Simulation summary

Q: What does r²SCAN+U+rVV10 give for W6PCl17 (C2, no. 5)?
A: The vib. entropy (50 K) is 106 J/(mol K), the vib. entropy (100 K) is 278 J/(mol K), the vib. entropy (200 K) is 569 J/(mol K), the vib. entropy (298 K) is 778 J/(mol K), the vib. entropy (600 K) is 1176 J/(mol K) and the vib. entropy (1000 K) is 1476 J/(mol K).

Task: estimate the r2SCAN result for NiIr (I4_1/amd, no. 141).
Answer: E_hull 0.0 meV atom⁻¹, cohesive energy of the solid 5.91 eV per atom, density of states at the Fermi energy 0.98 per eV per atom, unrenormalised electronic heat capacity coefficient 4.62 mJ/(mol K²), ρ 16.83 g/cm³ and SOC-corrected formation energy -0.033 eV per atom

Task: estimate the r²SCAN+rVV10 result for AgTi4Te8 (F-43m).
Answer: E_hull 61 meV atom⁻¹, cohesive energy of the solid 4.00 eV per atom, density of states at the Fermi energy 0.25 per eV per atom, unrenormalised electronic heat capacity coefficient 7.7 mJ/(mol K²), ρ 6.01 g/cm³ and SOC-corrected formation energy -0.701 eV per atom

Q: What does r2SCAN give for NiPdCu2 (Pmmn)?
A: The E_hull is 93 meV atom⁻¹, the cohesive energy of the solid is 4.13 eV per atom, the density of states at the Fermi energy is 0.56 per eV per atom, the unrenormalised electronic heat capacity coefficient is 5.28 mJ/(mol K²) and the ρ is 9.95 g/cm³.

Q: What does PBEsol+DMFT give for a (001) slab of Ti3W (Cmcm, no. 63) (4.4 Å thick)?
A: The Sommerfeld coefficient is 20.600 mJ/(mol K²).

Task: estimate the r²SCAN+rVV10 result for Na2MnTe3 (C2/m, no. 12).
Answer: E_hull 68 meV atom⁻¹, cohesive energy of the solid 2.92 eV per atom, density of states at the Fermi energy 0.21 per eV per atom, unrenormalised electronic heat capacity coefficient 3.00 mJ/(mol K²), ρ 4.83 g/cm³ and SOC-corrected formation energy -0.716 eV per atom

Q: What does r2SCAN give for Ti3FeRu4 (P4/mmm, no. 123)?
A: The E_hull is 12 meV atom⁻¹, the cohesive energy of the solid is 6.11 eV per atom, the density of states at the Fermi energy is 0.30 per eV per atom, the unrenormalised electronic heat capacity coefficient is 5.76 mJ/(mol K²) and the ρ is 8.87 g/cm³.

Task: estimate the r2SCAN result for Y2ZrRh2 (Immm, no. 71).
Answer: E_hull 37 meV atom⁻¹, cohesive energy of the solid 5.68 eV per atom, density of states at the Fermi energy 0.87 per eV per atom, unrenormalised electronic heat capacity coefficient 10.25 mJ/(mol K²) and ρ 7.12 g/cm³

Task: estimate the PBEsol+DMFT result for Mo2CrRuN4 (P-3m1, no. 164) (P-3m1-ordered, unlike-pair fraction 9%).
Answer: Sommerfeld coefficient 18.680 mJ/(mol K²)

Task: estimate the r2SCAN result for KH2PO2 (C2/c, no. 15).
Answer: vib. entropy (50 K) 16.8 J/(mol K), vib. entropy (100 K) 48.6 J/(mol K), vib. entropy (200 K) 94.8 J/(mol K), vib. entropy (298 K) 127.2 J/(mol K), vib. entropy (600 K) 197.4 J/(mol K) and vib. entropy (1000 K) 260.4 J/(mol K)

Task: estimate the PBEsol+DMFT result for Ru5Pb3 (Cmmm, no. 65).
Answer: Sommerfeld coefficient 64.032 mJ/(mol K²)

Task: estimate the r2SCAN result for Ti2RuCu (P4/mmm, no. 123).
Answer: E_hull 64 meV atom⁻¹, cohesive energy of the solid 5.32 eV per atom, density of states at the Fermi energy 0.97 per eV per atom, unrenormalised electronic heat capacity coefficient 9.16 mJ/(mol K²) and ρ 7.55 g/cm³

Task: estimate the r2SCAN result for Sr2CaGe2N2 (P2_1/m, no. 11).
Answer: E_hull 22 meV atom⁻¹, cohesive energy of the solid 4.12 eV per atom, density of states at the Fermi energy 0.14 per eV per atom, unrenormalised electronic heat capacity coefficient 2.38 mJ/(mol K²) and ρ 4.32 g/cm³

Task: estimate the r2SCAN result for orthorhombic perovskite KCaF3.
Answer: C_v(50 K) 31.5 J/(mol K), C_v(100 K) 67.5 J/(mol K), C_v(200 K) 101.0 J/(mol K), C_v(298 K) 112.5 J/(mol K), C_v(600 K) 121.5 J/(mol K) and C_v(1000 K) 123.5 J/(mol K)

Q: What does r2SCAN give for Ag2In8Ga3 (Cmmm)?
A: The E_hull is 59 meV atom⁻¹, the cohesive energy of the solid is 2.54 eV per atom, the density of states at the Fermi energy is 0.43 per eV per atom, the unrenormalised electronic heat capacity coefficient is 13.1 mJ/(mol K²) and the ρ is 7.14 g/cm³.

Task: estimate the PBEsol+DMFT result for MgRu4Ga3 (R-3m, no. 166).
Answer: Sommerfeld coefficient 26.096 mJ/(mol K²)

Q: What does r²SCAN+U give for MgMnGe2O6 (C2/c, no. 15)?
A: The C_v(50 K) is 21 J/(mol K), the C_v(100 K) is 69 J/(mol K), the C_v(200 K) is 142 J/(mol K), the C_v(298 K) is 182 J/(mol K), the C_v(600 K) is 227 J/(mol K) and the C_v(1000 K) is 241 J/(mol K).

Q: What does r²SCAN+rVV10 give for MgIn2Se4 (R-3m, no. 166)?
A: The vib. entropy (50 K) is 40.6 J/(mol K), the vib. entropy (100 K) is 104.3 J/(mol K), the vib. entropy (200 K) is 201.6 J/(mol K), the vib. entropy (298 K) is 266.7 J/(mol K), the vib. entropy (600 K) is 385.0 J/(mol K) and the vib. entropy (1000 K) is 473.9 J/(mol K).

Task: estimate the r2SCAN result for Mn4Co3Ni (P4/mmm, no. 123).
Answer: E_hull 50 meV atom⁻¹, cohesive energy of the solid 4.14 eV per atom, density of states at the Fermi energy 0.64 per eV per atom, unrenormalised electronic heat capacity coefficient 12.08 mJ/(mol K²) and ρ 8.07 g/cm³

Task: estimate the r2SCAN result for co-substituted CuAl (Ni on 2/10 Cu sites, Pb on 2/10 Al sites) (remark: it fails the test of stability).
Answer: volume change relative to the constituent elements -2.98 %, energy of formation ΔE_f -0.166 eV/atom and energy above the convex hull of competing phases 0.15 eV/atom

Task: estimate the PBEsol+DMFT result for Ru4Bi7Pb (Cm).
Answer: Sommerfeld coefficient 12.47 mJ/(mol K²)

Task: estimate the r2SCAN result for Al2CTe (I-42d, no. 122).
Answer: wavenumber of the lowest-lying optical phonon at the Brillouin zone centre (negative if imaginary) 120.0 cm-1, linear CTE α_avg (300 K) 5.024 ppm/°C, Grüneisen constant γ at 300 K 0.830, heat capacity C_p at 300 K 78.96 J/(mol K) and absolute entropy at 298.15 K 87.72 J/(mol K)

Task: estimate the PBEsol result for D022 TiAl3.
Answer: absolute entropy at 298.15 K 89.44 J/(mol K)
In experiments on TiAl3 (I4/mmm), the standard entropy is 92.4 J/(mol K) (powder, 298.15 K, adiabatic calorimetry).

Task: estimate the r2SCAN result for FeCo (P4mm, no. 99).
Answer: E_hull 45 meV atom⁻¹, cohesive energy of the solid 4.87 eV per atom, density of states at the Fermi energy 0.43 per eV per atom, unrenormalised electronic heat capacity coefficient 2.04 mJ/(mol K²) and ρ 8.35 g/cm³
When FeCo (phase not stated) is measured, the density is 8031 kg/m³, or 8.031 g/cm³.